## CaLa2ZrO6 [R3]
hybrid DFT (HSE06) results
calculated band gap: 6.02 eV

## ZrBr (zirconium monobromide) [R-3m]
hybrid DFT (HSE06) results
calculated band gap: 0.00 eV

## ZrNiCuZn [F-43m]
r2SCAN+rVV10 results
calculated band gap: 0.00 eV

## FeGa3O6 [P-6m2]
PBE0 results
calculated band gap: 3.86 eV
experiment: Ga1.5Fe0.5O3 (alloy, C2/m): band gap 2.78 eV (film, doped, optical transmission)

## BaAuSn3 [I4mm]
DFT (r2SCAN) results
calculated band gap: 0.00 eV

## TiCo [Pm-3m]
MS-PBEl results
calculated band gap: 0.00 eV
experiment: band gap 0 eV (a metal, no gap)

## Sn3Se2S2 [C2/m]
GW (G0W0@r2SCAN) results
calculated band gap: 1.20 eV

## Ag2CdSnSeSTe2 [Cm]
DFT (PBEsol) results
calculated band gap: 0.00 eV

## Ca2Sn3O8 [R-3m]
DD-RSH-CAM with spin-orbit coupling results
calculated band gap: 5.89 eV

## HfZr2Ni4P4 [Pm]
DFT (r2SCAN) results
calculated band gap: 0.00 eV

## GaBN2 [P-6m2]
LAK results
calculated band gap: 1.60 eV

## Zr3Ta14Mn13 [P4/mmm]
DFT (r2SCAN) results
calculated band gap: 0.00 eV

## Nb8In(110) surface [I4/mmm], 6.9 Å slab
DFT (PBEsol) results
calculated band gap: 0.00 eV

## Y3ScP4 [C2/m]
hybrid DFT (HSE06) results
calculated band gap: 0.00 eV

## C4H12BrP [P63mc]
hybrid DFT (HSE06) results
calculated band gap: 5.70 eV

## LiBH4 [Pnma]
hybrid DFT (HSE06) results
calculated band gap: 8.43 eV

## MgCo2AsP [Fmm2], Fmm2 ordering
hybrid DFT (HSE06) results
calculated band gap: 0.00 eV

## M-type ytterbium tantalate
hybrid DFT (HSE06) results
calculated band gap: 4.63 eV

## Ga5PAs2Sb2 [I-4m2]
HSEsol results
calculated band gap: 0.74 eV

## TlErIn2Br6 [R3]
hybrid DFT (HSE06) results
remark: 4f levels left out
calculated band gap: 3.57 eV

## VRh4Pt4 [I4/mmm]
EV93 results
calculated band gap: 0.00 eV

## AuB4 [R-3m]
DFT (LDA) results
calculated band gap: 0.00 eV

## Li2Ag2TiS4 [C222]
HSE12s+SOC results
calculated band gap: 2.59 eV

## ordered Al0.25Ga0.75Se0.5S0.5 [Pm]
RS-DDH results
calculated band gap: 2.46 eV